Computed values

formula & symmetry & observed & method & remark & result \\
\hline
Na3InCl6 & P-31c & - & r2SCAN+rVV10 & - & theoretical min. direct gap 4.59 eV \\
C4H7K3O12P2 & P-1 & - & HSE06 & - & theoretical min. direct gap 6.90 eV; theoretical Eg (with SOC) 6.87 eV \\
Cr2Te2Se & R-3m & - & HSE06 & - & theoretical min. direct gap 1.54 eV; theoretical Eg (with SOC) 0.50 eV \\
NdGaO3 & Pnma & smallest direct gap 6.29 eV (generalized ellipsometry) & HSE06 & 4f levels left out & theoretical min. direct gap 5.67 eV \\
Ba2Ca2SnTe5 & C2 & - & HSE06 & - & theoretical min. direct gap 2.26 eV; theoretical Eg (with SOC) 2.12 eV; crystal density 4.94 g/cm3; energy above the lowest-energy combination of other phases 55 meV per atom \\
Ba4LaPu3O12 & C2/m & - & r2SCAN+U & - & theoretical min. direct gap 1.23 eV; theoretical Eg (with SOC) 1.02 eV \\
Rb3TlNp2Se6 & C2/m & - & HSE06 & - & theoretical min. direct gap 1.44 eV \\
ZnBeS2 & Pna2_1 & - & r²SCAN & - & theoretical min. direct gap 4.06 eV \\
YNi4In3O14 & R-3m & - & r2SCAN+U & - & theoretical min. direct gap 1.27 eV \\
C14H20BClFeOSn & P-1 & - & HSE06 & - & theoretical min. direct gap 4.51 eV; theoretical Eg (with SOC) 4.46 eV; theoretical minimum direct band gap with spin-orbit coupling 4.47 eV \\
PrTbNBr3 & C2/m & - & HSE06 & 4f levels left out & theoretical min. direct gap 3.37 eV \\
Cu2AsPO7 & Cm & - & r²SCAN & - & theoretical min. direct gap 1.49 eV \\